We ran r²SCAN on α-Sn (space group Fd-3m) (remark: without LO-TO splitting) and found that its highest zone-center phonon is 189 cm-1. Measurements on Sn (alpha-Sn, diamond structure, Fd-3m) find a highest zone-centre phonon of 197 cm⁻¹ (film, Raman spectroscopy). We ran GGA-PBEsol on an ultrathin sheet of molybdenum disulfide (+4% biaxial strain in its plane) (remark: without LO-TO splitting) and found that its highest zone-center phonon is 452 cm-1. When SrCs2I4 (space group I4/mmm) is calculated with r2SCAN+rVV10 (remark: without LO-TO splitting), the highest zone-center phonon is 100 cm-1. When HfTi2C3 (space group I4/mmm) is calculated with LDA (remark: without LO-TO splitting), the highest zone-center phonon is 691 cm-1. When ZrO5C4 (space group P4/m) is calculated with r2SCAN+rVV10 (remark: without LO-TO splitting), the highest zone-center phonon is 1872 cm-1. When TaVCN (space group P-6m2) is calculated with SevenNet-0 (machine-learned potential) (remark: without LO-TO splitting), the highest zone-center phonon is 478 cm-1. We ran GGA-PBEsol on RbSe3Cl (space group R3m) (remark: without LO-TO splitting) and found that its highest zone-center phonon is 294 cm-1. We ran GGA-PBEsol on MoTa2N3 (space group P-6m2) (remark: without LO-TO splitting) and found that its highest zone-center phonon is 601 cm-1. We ran PET-OMAD-S (machine-learned potential) on AlBPSb (space group P3m1) (remark: without LO-TO splitting) and found that its highest zone-center phonon is 653 cm-1. When potassium tantalate (space group Pm-3m) (-3.6% biaxial strain in the (001) plane) is calculated with GGA-PBEsol (remark: without LO-TO splitting), the highest zone-center phonon is 688 cm-1. Experiment gives unstrained KTaO3 (Pm-3m) a highest zone-centre phonon of 543 cm⁻¹ (powder, 300 K, infrared reflectivity). When WC-type molybdenum phosphide (-1.5% uniaxial strain along [11-20]) is calculated with GGA-PBEsol (remark: without LO-TO splitting), the highest zone-center phonon is 416 cm-1. As measured, unstrained MoP (P-6m2) has a highest zone-centre phonon of 409 cm⁻¹ (single crystal, Raman at room temperature). We ran GGA-PBE on zinc silicon nitride (space group P3m1) (remark: without LO-TO splitting) and found that its highest zone-center phonon is 985 cm-1. When Li4CsBrCl4 (space group Amm2) is calculated with r²SCAN (remark: without LO-TO splitting), the highest zone-center phonon is 399 cm-1. We ran GGA-PBEsol on AlB2-type scandium diboride (remark: without LO-TO splitting) and found that its highest zone-center phonon is 768 cm-1. When Rb2TeSe4 (space group C2/m) is calculated with r2SCAN+rVV10 (remark: without LO-TO splitting), the highest zone-center phonon is 256 cm-1. When rock salt sodium fluoride is calculated with GGA-PBEsol (remark: without LO-TO splitting), the highest zone-center phonon is 243 cm-1. Measurements on NaF (Fm-3m) find a highest zone-centre phonon of 250.5 cm⁻¹.